DFT results

Compound; Symmetry; System; Theory; Remark; Electronic specific-heat coefficient γ [mJ/(mol K²)]; measured
molybdenum ditelluride (MoTe2); P21/m, #11; -; PBEsol+DMFT; -; 2.706; -
Sc3NiAu2; P4/mmm, #123; -; PBEsol+DMFT; -; 11.820; -
Ba2CaRuO6; Fm-3m, #225; -; PBEsol+DMFT; not the ground state; 52.52; -
Mo4GeC2As; P-6m2, #187; -; PBEsol+DMFT; -; 11.792; -
Hf4Ni3Co; Pmmm; -; PBEsol+DMFT; -; 21.152; -
TaTiPt2; P4/mmm, #123; -; PBEsol+DMFT; -; 13.416; -
Ta2Mo3C2N3; P3m1, #156; -; PBEsol+DMFT; -; 5.14; -
Mo3VS8; P-6m2, #187; P = 1.5 GPa; PBEsol+DMFT; -; 11.40; -
L12 Ni3In; -; [110]–[001] shear strain: +1.8%; PBEsol+DMFT; -; 26.788; Ni3In (P63/mmc): Sommerfeld coefficient 51.6 mJ/(mol K²) (with the phonons' share taken from Ni₃Sn, at a low temperature, from the heat capacity, on a sintered polycrystal)
Ti3In; Pm-3n, #223; -; PBEsol+DMFT; -; 15.680; -
V3PtS3Se5; P3m1, #156; fixed Sn3PtS3Se5 cell; PBEsol+DMFT; -; 191.8; -
ordered Ta1.5Nb0.5WZn; I4mm, #107; -; PBEsol+DMFT; -; 3.192; -